Q: What does DFT (PBEsol) give for Zr3Pt2NiGa3 (P-62m)?
A: The lowest zone-center optical phonon frequency (negative if imaginary) is 107.1 cm^-1.

Task: estimate the r2SCAN meta-GGA result for tetragonal InZnHf₂ (P4/mmm).
Answer: minimum hafnium–zinc bond distance d_min 2.87 Å and In–In nearest-neighbor distance 3.05 Å

Q: What does HSE06 hybrid DFT give for tetragonal NbK₂OF₅ (I4)?
A: The calculated electronic band gap is 6.6 eV.

Q: What does r2SCAN meta-GGA give for monoclinic BiIrAs (P2₁/c)?
A: The number of 4s electrons per arsenic atom in filled states is 1.7, the barycentre of the filled part of the As 4s band referenced to the valence band edge E_v is -11.46 eV, the number of 4p electrons per arsenic atom in filled states is 3.4 and the barycentre of the filled part of the As 4p band referenced to the valence band edge E_v is -3.89 eV.

Q: What does r²SCAN+U give for Fe3(PO4)2·4H2O (P21/c)?
A: The minimum hydrogen–oxygen bond distance d_min is 0.98 Å, the minimum phosphorus–oxygen bond distance d_min is 1.54 Å and the minimum iron–oxygen bond distance d_min is 2.02 Å.

Task: estimate the r2SCAN meta-GGA result for a tetragonal Pt₂Fe₃(103) slab (I4/mmm).
Answer: γ_surf 2.1 J/m²

Task: estimate the HSE06 hybrid DFT result for tetragonal MoCs₂OCl₅ (I4mm).
Answer: net spin moment 0.1 μB per atom

Q: What does r2SCAN meta-GGA give for trigonal PtSrAsO₆ (P312)?
A: The net spin moment is 0.1 μB per atom.

Q: What does r2SCAN meta-GGA give for rhombohedral Zn₃Sr₂Ba₂ (R3̄m)?
A: The number of 5p electrons per barium atom in filled states is 6.0, the band center ε_5p − E_F of occupied Ba states is -14.37 eV, the number of 3d electrons per zinc atom in filled states is 10 and the band center ε_3d − E_F of occupied Zn states is -7.18 eV.

Task: estimate the r²SCAN+rVV10 result for trigonal InSb₂Se₃ (P3̄m1).
Answer: abs. cross section per particle volume (small sphere in water, 400–700 nm) 7.8 μm²/μm³ and abs. cross section per particle volume (small sphere in water, 700–1350 nm) 2.0 μm²/μm³

Task: estimate the HSE06 hybrid DFT result for monoclinic TaAg₃Br₂Cl₆ (C2/m).
Answer: calculated electronic band gap 2.2 eV

Task: estimate the r²SCAN+rVV10 result for tetragonal GaScAg₂Se₄ (I4̄).
Answer: F_vib(50 K) 24 meV/atom, F_vib(100 K) 17 meV/atom, F_vib(200 K) -11 meV/atom, F_vib(298 K) -49 meV/atom, F_vib(600 K) -211 meV/atom and F_vib(1000 K) -484 meV/atom

Task: estimate the r2SCAN meta-GGA result for orthorhombic RhMg₂Y (Cmcm).
Answer: plasma energy ħω_p 3.92 eV, RMS Fermi velocity 4.69 ×10⁵ m/s, ρλ 15.8 ×10⁻¹⁶ Ω m², lowest plasma frequency ω_p 3.51 eV, ħω_p (max) 4.13 eV and resistivity × MFP along the best axis 14.2 ×10⁻¹⁶ Ω m²

Q: What does DD-RSH-CAM give for K incorporated on the Ba sublattice in orthorhombic CaBa₂F₆ (Immm)?
A: The (0/-) charge transition level above the VBM is 4.06 eV and the (0/-) charge transition level below the CBM is 8.29 eV.

Q: What does r2SCAN meta-GGA give for a monoclinic WTi₃B₄(100) slab (Pm) (TiB termination above Ti and, on the other side, B termination above Ti and W)?
A: The average surface energy of the two slab faces is 3.24 J/m² and the mean direction-averaged surface stress (tensile positive) is 1.3 N/m.

Task: estimate the r2SCAN meta-GGA result for trigonal SnB₂O₃F₂ (P31m).
Answer: powder d_eff 1.23 pm/V, maximum second-order NLO coefficient d for co-polarized fundamental and SH waves 1.72 pm/V and Miller's rule coefficient Δ 0.106 pm/V

Task: estimate the DFT (PBEsol) result for tetragonal CrNa₂KO₄ (I4̄2m).
Answer: E_f -1.9 eV per atom

Q: What does r²SCAN+rVV10 give for monoclinic C₁₆H₁₉NO₄ (P2₁)?
A: The minimum hydrogen–oxygen bond distance d_min is 0.99 Å, the minimum carbon–hydrogen bond distance d_min is 1.08 Å, the minimum carbon–oxygen bond distance d_min is 1.22 Å, the minimum carbon–nitrogen bond distance d_min is 1.29 Å and the C–C nearest-neighbor distance is 1.35 Å.

Q: What does r²SCAN + SOC give for hole transport in tetragonal MgBaO₂ (P4/nmm)?
A: The Seebeck coefficient S at room temperature and doping concentration 1e+18 cm⁻³ is 776 μV/K, the Seebeck coefficient S at room temperature and doping concentration 1e+19 cm⁻³ is 577 μV/K, the Seebeck coefficient S at room temperature and doping concentration 1e+20 cm⁻³ is 379 μV/K and the Seebeck coefficient S at room temperature and doping concentration 1e+21 cm⁻³ is 181 μV/K.

Task: estimate the r2SCAN meta-GGA result for monoclinic SrB₂S₄ (P2₁/c).
Answer: energy spacing of the two uppermost valence bands 0.00 eV

Task: estimate the r2SCAN meta-GGA result for tetragonal Al₅Ni₂Zr (I4/mmm).
Answer: CIELAB lightness 76, CIE 1976 a* coordinate 0.00, CIELAB b* 3 and colour coordinate C* (CIELAB) 3

Task: estimate the r²SCAN+rVV10 result for trigonal InScCaCl₆ (P3̄1c).
Answer: distance to the convex hull 21 meV/atom, cohesion energy 4.14 eV per atom and ρ 2.60 g/cm3

Q: What does DFT (PBEsol) give for cubic Zn₂AgLa (F4̄3m)?
A: The ρ_0λ averaged over transport directions is 20.22 10⁻¹⁶ Ω m².

Measurements on FeSO4·H2O (C2/c) find a bulk modulus of 45 GPa (high-pressure diffraction).
Task: estimate the r²SCAN+D3, Reuss's bound, as under hydrostatic pressure result for szomolnokite (FeSO4·H2O) (C2/c) (remark: D3 may have made this false).
Answer: B_0 51 GPa